{"compound": "Li8Ca3MgF16", "space_group": "P4mm", "method": "r2SCAN, harmonic, at constant volume", "constant-volume heat capacity at 298 K (r2SCAN, harmonic approximation) [J/(mol K)]": 574}
{"compound": "SrAg2Si2", "space_group": "I4/mmm", "method": "PBEsol", "frequency of the lowest Γ-point optical mode (negative values denote imaginary frequencies) [cm^-1]": 90.66, "directionally averaged linear coefficient of thermal expansion (CTE) at 300 K [10⁻⁶/K]": 14.92, "Gruneisen gamma at 300 K": 1.870, "heat capacity at 300 K under constant pressure [J/(mol K)]": 120.60, "entropy (298.15 K) [J/(mol K)]": 175.00}
{"compound": "BaSn4Te5", "space_group": "I4/m", "system": "temperature: 300", "method": "PET-OMAD, anharmonic (SCPH), at 300 K (on a structure that the potential relaxed and DFT didn't)", "volume at 300 K from SCPH with a machine-learned potential [Å^3/atom]": 34.20, "vibrational entropy at 300 K by SCPH in a learned potential [J/(mol K)]": 521}
{"compound": "cubic GaAs", "method": "PET-OMAD-S (machine-learned potential)", "directionally averaged linear coefficient of thermal expansion (CTE) at 300 K [10⁻⁶/K]": 6.404, "Gruneisen gamma at 300 K": 0.716, "heat capacity at 300 K under constant pressure [J/(mol K)]": 46.88, "entropy (298.15 K) [J/(mol K)]": 67.52, "expt.": "linear thermal expansion coefficient 5.74 10⁻⁶/K (zincblende, 293 K), Grüneisen parameter 0.75 (high-temperature value, thermal expansion), heat capacity 50.6 J/(mol K) (zincblende, 300 K), standard entropy 64.2 J/(mol K) (zincblende, 298.15 K)"}
{"compound": "PtCu3", "space_group": "Pm-3m", "system": "under 4.5 GPa", "method": "PET-OMAD-S (machine-learned potential)", "frequency of the lowest Γ-point optical mode (negative values denote imaginary frequencies) [cm^-1]": 137.8, "directionally averaged linear coefficient of thermal expansion (CTE) at 300 K [10⁻⁶/K]": 11.16, "Gruneisen gamma at 300 K": 2.003, "heat capacity at 300 K under constant pressure [J/(mol K)]": 96.16, "entropy (298.15 K) [J/(mol K)]": 133.96}
{"compound": "LiPdSn", "space_group": "Cmcm", "method": "a learned potential, quasi-harmonic to first order, at constant pressure, on a structure that the potential relaxed and DFT didn't", "Cp at 300 K (MLIP) [J/(mol K)]": 70.8}
{"compound": "ThAu2Al2", "space_group": "I4/mmm", "system": "element: Au", "method": "PBEsol, harmonic, at constant volume", "harmonic lattice specific heat at 298 K computed with the PBEsol functional [J/(mol K)]": 117.0}
{"compound": "CaCu3Co4O12", "space_group": "Im-3", "system": "double counting: following, kelvin: 600", "method": "PBEsol+DMFT at 600 K", "percentage of magnetic-ion-derived states at the poorer edge of the DMFT gap Eg, reported as 0 if Eg is zero or set by a wide band [%]": 0.0, "electronic heat capacity coefficient by DMFT [mJ/(mol K²)]": 74}
{"compound": "Ni5SiSe2", "space_group": "I4/mmm", "method": "r2SCAN+rVV10, harmonic, at constant volume", "constant-volume heat capacity at 298 K (r2SCAN, harmonic approximation) [J/(mol K)]": 180.8}
{"compound": "In2WO6", "space_group": "Pbcn", "method": "PET-MAD, by thermodynamic integration", "Tm (universal MLIP) [K]": 1523, "latent heat of fusion (universal MLIP) [kJ/mol]": 112.5, "ΔV/V on melting (uMLIP) [%]": 15.6}
{"compound": "LuNiGa4", "space_group": "Cmcm", "system": "element: Ni", "method": "r2SCAN, harmonic", "upper-to-lower edge frequency ratio of the lowest phonon band gap (r2SCAN, 1 if no gap)": 1, "ZPVE (r²SCAN) [meV per atom]": 27.2, "phonon entropy at 298 K calculated with r2SCAN [J/(mol K)]": 221.4, "average vibrational frequency of Ni (r2SCAN) [cm^-1]": 197, "⟨F⟩_Ni (r²SCAN) [N/m]": 149, "RMS displacement of Ni along one axis at 0 K (r2SCAN) [Å]": 0.042}
{"compound": "Cs3CuTeS9", "space_group": "Cmce", "method": "self-consistent phonons (a learned potential corrected by r2SCAN+rVV10, on DFT's structure as the potential relaxed it when warm)", "minimum T with no imaginary phonon modes (SCPH + r²SCAN-corrected MLIP) [K]": 0.0, "lowest cell-doubling ω_static (SCPH, 300 K, r2SCAN-corrected MLP) [cm^-1]": 18, "static frequency of the lowest Γ-point optical phonon at 300 K from SCPH with an r2SCAN-corrected potential [cm^-1]": 22, "minimum static SCPH frequency in the supercell at 300 K with a machine-learned potential corrected to r2SCAN [cm^-1]": 18, "SCPH phonon entropy Sph(300 K) from an ML potential with an r²SCAN correction [J/(mol K)]": 540, "SCPH lattice vibrational free energy at 300 K (r2SCAN-corrected machine-learned force field) [meV per atom]": -35.4}
{"compound": "HeCs2PdI6", "space_group": "Fm-3m", "system": "element: Cs", "method": "PBEsol, harmonic", "ratio of upper to lower edge frequency of the lowest phonon band gap (PBEsol, 1 if no gap)": 1.13, "zero-point vibrational energy calculated with PBEsol [meV per atom]": 16.4, "vibrational entropy at 298 K (PBEsol) [J/(mol K)]": 540, "harmonic lattice specific heat at 298 K computed with the PBEsol functional [J/(mol K)]": 244, "normalized first moment of the Cs partial phonon DOS (PBEsol) [cm^-1]": 41, "DFT-PBEsol per-axis ⟨u²⟩^(1/2) of Cs at T = 298 K [Å]": 0.215}
{"compound": "tetragonal LaVO4", "method": "PBEsol", "frequency of the lowest Γ-point optical mode (negative values denote imaginary frequencies) [cm^-1]": 80.52, "directionally averaged linear coefficient of thermal expansion (CTE) at 300 K [10⁻⁶/K]": 3.300, "Gruneisen gamma at 300 K": 0.527, "heat capacity at 300 K under constant pressure [J/(mol K)]": 114.00, "entropy (298.15 K) [J/(mol K)]": 127.56, "expt.": "LaVO4 (P21/c): linear thermal expansion coefficient 9.74 10⁻⁶/K (303 to 1173 K, high-temperature powder XRD)"}
{"compound": "ilmenite-type MgGeO3", "method": "PET-OMAD-S (machine-learned potential)", "directionally averaged linear coefficient of thermal expansion (CTE) at 300 K [10⁻⁶/K]": 7.378, "linear thermal expansivity normal to the c-axis at 300 K [10⁻⁶/K]": 7.387, "linear thermal expansivity along c at 300 K [10⁻⁶/K]": 7.358, "Gruneisen gamma at 300 K": 1.240, "heat capacity at 300 K under constant pressure [J/(mol K)]": 90.75, "entropy (298.15 K) [J/(mol K)]": 72.20, "expt.": "linear thermal expansion coefficient 7.77 10⁻⁶/K (333 K, X-ray powder diffraction), linear thermal expansion coefficient 6.84 10⁻⁶/K (in the basal plane, 315 K, X-ray powder diffraction); MgGeO3 (phase not stated): standard entropy 70.5 J/(mol K) (298 K)"}
{"compound": "wurtzite InP", "space_group": "P63mc", "method": "PET-OMAD-S (machine-learned potential)", "frequency of the lowest Γ-point optical mode (negative values denote imaginary frequencies) [cm^-1]": 52.06, "directionally averaged linear coefficient of thermal expansion (CTE) at 300 K [10⁻⁶/K]": 4.764, "linear thermal expansivity normal to the c-axis at 300 K [10⁻⁶/K]": 3.483, "linear thermal expansivity along c at 300 K [10⁻⁶/K]": 7.328, "Gruneisen gamma at 300 K": 0.612, "heat capacity at 300 K under constant pressure [J/(mol K)]": 45.40, "expt.": "InP (F-43m): linear thermal expansion coefficient 4.75 10⁻⁶/K (288 to 923 K), linear thermal expansion coefficient 4.6 10⁻⁶/K (300 K), Grüneisen parameter 0.6 (high-temperature value, thermal expansion); InP (cubic, F-43m): linear thermal expansion coefficient 4.5 10⁻⁶/K; InP (zincblende, F-43m): heat capacity 45.2 J/(mol K) (300 K)"}